{"formula": "C15H11Cl2NO2", "sg": "P-1, triclinic", "xc": "r²SCAN+rVV10", "conduction-band effective mass [mₑ]": 4.30}
{"formula": "Cd3S2Te", "sg": "Imm2, orthorhombic", "xc": "Stillinger-Weber (force field)", "mean atomic volume [Å³/atom]": 27.6}
{"formula": "MnOHCl", "sg": "Pnma, orthorhombic", "xc": "r²SCAN+U+rVV10", "energy of exfoliation [meV/Å²]": 26.8, "energy cost per atom of exfoliating a layer [meV/atom]": 71, "monolayer ionization potential [eV]": 5.72, "electron affinity EEA of the free-standing monolayer [eV]": 1.77}
{"formula": "W7Ti", "sg": "P4/mmm, tetragonal", "xc": "PBEsol + spin-orbit coupling", "room-temperature resistivity [uOhm cm]": 5.7}
{"formula": "Al2VO7B2", "sg": "R32, rhombohedral", "xc": "r²SCAN+U and HSE06", "remark": "signs depend on the cell's orientation", "piezo constant e11 [C/m2]": -0.18, "piezo constant e14 [C/m2]": -0.01}
{"formula": "CuBa2NaO4", "sg": "P4/mmm, tetragonal", "xc": "r2SCAN", "energy above the convex hull [meV/atom]": 28, "cohesive energy Ec [eV/atom]": 4.54, "crystallographic density Dx [g/cm3]": 5.54}
{"formula": "AsTe2", "sg": "C2/m, monoclinic", "case": "[001], [010] shear strain component = +1.5%", "xc": "PBEsol+D3(BJ)", "softest optical mode frequency at q = 0 (negative if unstable) [cm^-1]": 39.17}
{"formula": "copper(II) uranate (CuUO4)", "sg": "P21/c, monoclinic", "xc": "r²SCAN+U", "mean Cu spin moment together with the spin it induces in its surroundings [μ_B]": 1}
{"formula": "Zr2MoReN4", "sg": "Pmn21", "xc": "r2SCAN", "bulk elastic modulus [GPa]": 292}
{"formula": "Rb2LiLaB2O6", "sg": "P21/c, monoclinic", "case": "absolute temperature 300 K", "xc": "r2SCAN", "median phonon group velocity (heat-carrying modes) [km s⁻¹]": 2.0}
{"formula": "SnPt2Ba", "sg": "Pnma, orthorhombic", "xc": "r2SCAN", "ε2 at 0.5 eV excluding the intraband (Drude) term": 48, "ε2 at 0.75 eV excluding the intraband (Drude) term": 42, "ε2 at 1 eV excluding the intraband (Drude) term": 25, "ε2 at 1.25 eV excluding the intraband (Drude) term": 20, "ε2 at 1.5 eV excluding the intraband (Drude) term": 18, "ε2 at 2 eV excluding the intraband (Drude) term": 17}
{"formula": "LaHCl2", "sg": "R3m, rhombohedral", "xc": "rVV10", "bulk elastic modulus [GPa]": 30}
{"formula": "Zn9Mg2Sr3", "sg": "Immm, orthorhombic", "xc": "r2SCAN", "dNN(Zn–Zn) [Å]": 2.67, "first-neighbor distance r(Mg–Zn) [Å]": 2.80, "first-neighbor distance r(Sr–Zn) [Å]": 3.18}
{"formula": "Mg3RuRh2Sn3", "sg": "P-62m", "xc": "r2SCAN", "energy width ΔE of the hyperbolic window [eV]": 0.00, "average imaginary part of the interband relative permittivity (800–2500 nm)": 31}
{"formula": "Fe2MnCr", "sg": "F-43m, cubic", "xc": "r2SCAN", "elastic stiffness constant C11 [GPa]": 182, "elastic stiffness constant C12 [GPa]": 86.6, "elastic stiffness constant C44 [GPa]": 106}
{"formula": "dizirconium silicide (Zr2Si)", "sg": "I4/mcm, tetragonal", "experiment": "volume = 19.29 Å³/atom (diffraction)", "xc": "r2SCAN", "mean atomic volume [Å³/atom]": 19.4}